Calculated properties

| Compound | Space group | System | Method | Volume [Å³/atom] | measured |
|---|---|---|---|---|---|
| CuGa₂AsS₂ | I-4m2 | - | LDA+U | 19.2 | - |
| LiRa₂AlS₄ | P2₁/m | - | r2SCAN+rVV10 | 25.9 | - |
| Ca₂ThN₂ | R-3m | - | r2SCAN+rVV10 | 21.0 | - |
| SrPtZn₁₁ | C2/m | - | r²SCAN | 16.0 | - |
| Y₃PdAg | P-1 | - | r²SCAN | 25.4 | - |
| zincblende magnesium selenide | - | - | HSE06+D3 | 25.2 | - |
| SnZn₃Se₄ | R3m | - | PET-OMat-S (machine-learned potential) | 26.6 | - |
| YVS₄ | P-1 | under 2 GPa | HSE06+D3 | 22.8 | - |
| Gd2O2(CN2) | P-3m1 | - | r²SCAN | 14.5 | - |
| Ti₅Te | Cmmm | - | r²SCAN | 17.8 | - |
| chalcopyrite silver indium sulfide | I-42d | - | r²SCAN | 24.6 | volume = 24.16 Å³/atom (diffraction) |
| NaMg2AlSe4 | Pmn21 | - | r²SCAN | 26.5 | - |